Crystal; Space group; System; Functional; Calculated band-gap energy [eV]; lab value
monoclinic Ag4Pt4ScY3; Cm; +2.4% [100] uniaxial strain; HSE06; 0.00; -
LaAu2ZnSi; I-4m2; -; HSE06; 0.00; -
Ag2BeGeO4; I-4; -; HSE06; 2.20; -
trigonal Br2Ca6IN3; P-3m1; -; DD-RSH-CAM with spin-orbit coupling; 3.89; -
orthorhombic Ag6Cu2Si2Zn3; Pmma; -; r2SCAN; 0.00; -
MgFeCrO4; P4122; -; HSE06; 3.11; -
rhombohedral Cr2O3; R-3c; -; revPBE+D3; 1.66; band gap 3.4 eV
Sr5Nb4O15; P-3m1; -; r2SCAN; 3.14; Sr5Nb4O15 (P-3c1): optical gap 4.04 eV (at an unstated temperature, from the onset of diffuse reflectance, on a powder)